Laboratory data

According to lab measurements, PtAs2 (sperrylite, pyrite type, Pa-3, Z = 4) has a cell volume of 208 Å³.
In the laboratory, C6H7O4N5S (P-1, Z = 2, 298 K, diffraction) shows a cell volume of 477 Å³.
In the laboratory, GdCo2B2 (I4/mmm, 10 atoms per cell, powder, X-ray diffraction) shows a cell volume of 122 Å³.
In the laboratory, YbPdIn (Fe2P type, P-62m, 9 atoms per cell) shows a cell volume of 195 Å³.
According to lab measurements, Co2SiO4 (Pnma, 28 atoms per cell, 55 K, diffraction) has a cell volume of 294 Å³.
In the laboratory, VCuSe2O7 (P21/c, 44 atoms per cell, diffraction) shows a cell volume of 588 Å³.
According to lab measurements, YNi2 (Fd-3m, Z = 8, diffraction) has a cell volume of 366 Å³.
According to lab measurements, C10H32BiI9N4 (Cmcm, 224 atoms per cell, 273 K, diffraction) has a cell volume of 3370 Å³.
According to lab measurements, Ge (diamond, Fd-3m, 8 atoms per cell, 298 K) has a cell volume of 181 Å³.
According to lab measurements, CaMn7O12 (R-3, hexagonal axes, Z = 3, 293 K, diffraction) has a cell volume of 601 Å³.
According to lab measurements, Ni3W3C (cubic, Fd-3m, Z = 16) has a cell volume of 1390 Å³.
In the laboratory, LaS (NaCl type, Fm-3m, 8 atoms per cell) shows a cell volume of 199 Å³.
In the laboratory, Hf2Hg (MoSi2 type, I4/mmm, 6 atoms per cell) shows a cell volume of 129 Å³.
According to lab measurements, NiS (millerite, R3m, hexagonal axes, Z = 9) has a cell volume of 251 Å³.
According to lab measurements, CoZrF6 (ordered ReO3 type, cubic, Fm-3m, 32 atoms per cell, 298 K) has a cell volume of 516 Å³.
According to lab measurements, La3BCCl3 (P21/m, 16 atoms per cell, diffraction) has a cell volume of 354 Å³.